Calculated properties

- Ti5Mn4Ga [P4/mmm]: r²SCAN atomization energy per atom 4.14 eV/atom, density of states at the Fermi level 0.66 per eV per atom, bare electronic specific heat coefficient γ 15.7 mJ/(mol K²), crystallographic density Dx 6.27 g/cm^3
- Ba4AuTe3 [Pmmm]: r2SCAN+rVV10 energy above the hull (EAH) 93 meV atom⁻¹, atomization energy per atom 4.21 eV/atom, density of states at the Fermi level 0.46 per eV per atom, bare electronic specific heat coefficient γ 8.64 mJ/(mol K²), crystallographic density Dx 5.61 g/cm^3, formation energy with SOC -1.675 eV/atom
- Pt5NiPd4 [P4/mmm], fixed Pt5NiCu4 cell: PBEsol+DMFT Sommerfeld coefficient γ 32.70 mJ/(mol K²)
- LaMg7Cu5 [Imm2]: r²SCAN energy above the hull (EAH) 49 meV atom⁻¹, atomization energy per atom 2.80 eV/atom, density of states at the Fermi level 0.49 per eV per atom, bare electronic specific heat coefficient γ 15.1 mJ/(mol K²), crystallographic density Dx 4.44 g/cm^3
- ordered AlP0.25As0.5Sb0.25 [P-4m2]: PET-OMAD-S (machine-learned potential) lowest zone-center optical phonon frequency (negative if imaginary) 63.90 cm⁻¹, direction-averaged CLTE at 300 K 4.358 ×10⁻⁶ K⁻¹, mean Gruneisen parameter ⟨γ⟩ (300 K) 0.552, isobaric heat capacity Cp at T = 300 K 44.14 J/(mol K), standard entropy at 298.15 K 55.74 J/(mol K)
- Th2Ru2Pb [Cmmm]: r²SCAN energy above the hull (EAH) 0.0 meV atom⁻¹, atomization energy per atom 6.00 eV/atom, density of states at the Fermi level 0.55 per eV per atom, bare electronic specific heat coefficient γ 6.50 mJ/(mol K²), crystallographic density Dx 12.11 g/cm^3, formation energy with SOC -0.551 eV/atom
- KLaTe2 [R-3m]: r2SCAN+rVV10 molar heat capacity at constant volume at 50 K 54.8 J/(mol K), molar heat capacity at constant volume at 100 K 84.0 J/(mol K), molar heat capacity at constant volume at 200 K 95.6 J/(mol K), molar heat capacity at constant volume at 298 K 97.6 J/(mol K), molar heat capacity at constant volume at 600 K 99.2 J/(mol K), molar heat capacity at constant volume at 1000 K 99.6 J/(mol K)
- Ba4In6Bi7 [Im-3m]: r2SCAN+rVV10 energy above the hull (EAH) 54 meV atom⁻¹, atomization energy per atom 3.06 eV/atom, density of states at the Fermi level 0.28 per eV per atom, bare electronic specific heat coefficient γ 11.1 mJ/(mol K²), crystallographic density Dx 7.91 g/cm^3, formation energy with SOC -0.547 eV/atom
- CoIr [Cm]: r²SCAN energy above the hull (EAH) 28 meV atom⁻¹, atomization energy per atom 5.90 eV/atom, density of states at the Fermi level 0.89 per eV per atom, bare electronic specific heat coefficient γ 4.18 mJ/(mol K²), crystallographic density Dx 16.35 g/cm^3, formation energy with SOC 0.021 eV/atom
- CuFeAlO4 [P4_122]: r2SCAN+U energy above the hull (EAH) 87 meV atom⁻¹, density of states at the Fermi level 0.04 per eV per atom, bare electronic specific heat coefficient γ 0.56 mJ/(mol K²), crystallographic density Dx 5.02 g/cm^3
- IrRu3 [P6_3/mmc]: PET-OMAD-S (machine-learned potential) direction-averaged CLTE at 300 K 5.788 ×10⁻⁶ K⁻¹, mean Gruneisen parameter ⟨γ⟩ (300 K) 2.054, isobaric heat capacity Cp at T = 300 K 93.48 J/(mol K), standard entropy at 298.15 K 113.28 J/(mol K)
- LaSc2Cu2Ga2 [R-3m]: r²SCAN energy above the hull (EAH) 46 meV atom⁻¹, atomization energy per atom 4.11 eV/atom, density of states at the Fermi level 0.34 per eV per atom, bare electronic specific heat coefficient γ 5.53 mJ/(mol K²), crystallographic density Dx 5.82 g/cm^3
- Ag3Sn with 4 of 18 Ag atoms replaced by Cu and 1 of 6 Sn atoms by Zn: r²SCAN (remark: it fails the test of stability) (V_compound − V_elements)/V_elements -4.94 %, formation enthalpy ΔHf 0.0281 eV/atom, reaction energy for formation from competing phases 0.055 eV/atom
- Y2Al3Ge2 [C2/m]: r²SCAN energy above the hull (EAH) 37 meV atom⁻¹, atomization energy per atom 4.41 eV/atom, density of states at the Fermi level 0.30 per eV per atom, bare electronic specific heat coefficient γ 4.90 mJ/(mol K²), crystallographic density Dx 4.85 g/cm^3
- Sr2Cu6As3 [P-62m]: r²SCAN energy above the hull (EAH) 74 meV atom⁻¹, atomization energy per atom 3.69 eV/atom, density of states at the Fermi level 0.24 per eV per atom, bare electronic specific heat coefficient γ 6.2 mJ/(mol K²), crystallographic density Dx 6.13 g/cm^3
- Co3Pt5 [Cmmm]: r²SCAN vib. entropy (50 K) 29.6 J/(mol K), vib. entropy (100 K) 101.6 J/(mol K), vib. entropy (200 K) 214.4 J/(mol K), vib. entropy (298 K) 289.6 J/(mol K), vib. entropy (600 K) 425.6 J/(mol K), vib. entropy (1000 K) 526.4 J/(mol K)
- Hf2Nb2WC5 [R3m], ordered R3m structure with 20% unlike-atom pairs: PBEsol+DMFT Sommerfeld coefficient γ 6.39 mJ/(mol K²)
- melt-quenched amorphous zinc indium tin oxide (Zn0.65In0.25Sn0.1O1.225): r2SCAN+rVV10 (remark: a learned potential made the glass) vibrational entropy (300 K) 2.75 k_B per atom, zero-point vibrational energy 59.1 meV atom⁻¹
- NiCuPb2 [P-3m1]: PBEsol+DMFT Sommerfeld coefficient γ 5.584 mJ/(mol K²)
- Yb2Co17 [P6_3/mmc]: r²SCAN energy above the hull (EAH) 0.0 meV atom⁻¹, atomization energy per atom 4.48 eV/atom, density of states at the Fermi level 0.99 per eV per atom, bare electronic specific heat coefficient γ 44.3 mJ/(mol K²), crystallographic density Dx 9.47 g/cm^3, formation energy with SOC -0.044 eV/atom [experiment: density 9.248 g/cm³ (Th2Ni17 type, X-ray density)]
- BaIrAl2 [Cmcm]: r²SCAN energy above the hull (EAH) 0.0 meV atom⁻¹, atomization energy per atom 4.77 eV/atom, density of states at the Fermi level 0.40 per eV per atom, bare electronic specific heat coefficient γ 3.80 mJ/(mol K²), crystallographic density Dx 6.63 g/cm^3, formation energy with SOC -0.678 eV/atom
- VTe2 [P-6m2], +2% biaxial strain parallel to (0001): PBEsol+DMFT Sommerfeld coefficient γ 22.170 mJ/(mol K²)
- wurtzite AlN [P6_3mc]: r²SCAN standard entropy at 298.15 K 19.630 J/(mol K) [experiment: standard entropy 20.2 J/(mol K) (298.15 K, evaluated compilation)]
- Ni2CoSn [F-43m]: PBEsol+DMFT Sommerfeld coefficient γ 10.436 mJ/(mol K²)
- LuV2 [P6/mmm]: PBEsol+DMFT Sommerfeld coefficient γ 10.356 mJ/(mol K²)
- Hf3VS8 [R-3m]: PBEsol+DMFT Sommerfeld coefficient γ 34.57 mJ/(mol K²)
- half-Heusler TiPdSn [F-43m]: r2SCAN, harmonic, at constant volume harmonic heat capacity CV at 298 K (r2SCAN) 70.5 J/(mol K)
- La5RuIn [P4/mmm]: r²SCAN energy above the hull (EAH) 78 meV atom⁻¹, atomization energy per atom 4.36 eV/atom, density of states at the Fermi level 1.00 per eV per atom, bare electronic specific heat coefficient γ 16.59 mJ/(mol K²), crystallographic density Dx 7.02 g/cm^3
- PdTeO4 [C2/c]: GGA-PBEsol lowest zone-center optical phonon frequency (negative if imaginary) 100.5 cm⁻¹, direction-averaged CLTE at 300 K 6.434 ×10⁻⁶ K⁻¹, mean Gruneisen parameter ⟨γ⟩ (300 K) 0.260, isobaric heat capacity Cp at T = 300 K 114.42 J/(mol K), standard entropy at 298.15 K 124.50 J/(mol K)
- CaNi4P2 [R-3m]: r²SCAN energy above the hull (EAH) 72 meV atom⁻¹, atomization energy per atom 4.59 eV/atom, density of states at the Fermi level 0.57 per eV per atom, bare electronic specific heat coefficient γ 9.31 mJ/(mol K²), crystallographic density Dx 5.88 g/cm^3
- Co4Cu [I4/m]: r²SCAN energy above the hull (EAH) 90 meV atom⁻¹, atomization energy per atom 4.47 eV/atom, density of states at the Fermi level 0.79 per eV per atom, bare electronic specific heat coefficient γ 9.35 mJ/(mol K²), crystallographic density Dx 9.11 g/cm^3
- YRuO3 [Pnma]: r²SCAN molar heat capacity at constant volume at 50 K 12.5 J/(mol K), molar heat capacity at constant volume at 100 K 38.0 J/(mol K), molar heat capacity at constant volume at 200 K 76.5 J/(mol K), molar heat capacity at constant volume at 298 K 96.5 J/(mol K), molar heat capacity at constant volume at 600 K 116.5 J/(mol K), molar heat capacity at constant volume at 1000 K 121.5 J/(mol K)